First-principles data

Calculations on orthorhombic COY$_{3}$ in Fddd with isotropic Eliashberg theory in PBEsol yield a superconducting transition temperature from isotropic Eliashberg theory of 0.0 K.
With isotropic Eliashberg theory in r2SCAN, we obtain for tetragonal ScTc$_{2}$ in I4/mmm a superconducting transition temperature from isotropic Eliashberg theory of 0.0 K. Experiment gives ScTc2 (P63/mmc) a superconducting temperature of 10.9 K.
Calculations on monoclinic C$_{5}$Mo$_{2}$Nb$_{4}$ in C2/m (spin-orbit: if heavy) with isotropic Eliashberg theory in r2SCAN yield a superconducting transition temperature from isotropic Eliashberg theory of 12.4 K.
Calculations on tetragonal InNb$_{4}$Zr$_{2}$ in P4/nmm with isotropic Eliashberg theory in r2SCAN yield a superconducting transition temperature from isotropic Eliashberg theory of 11.0 K.
With isotropic Eliashberg theory in PBEsol, we obtain for hexagonal Hf$_{2}$NZr in P6$_{3}$/mmc a superconducting transition temperature from isotropic Eliashberg theory of 15.0 K.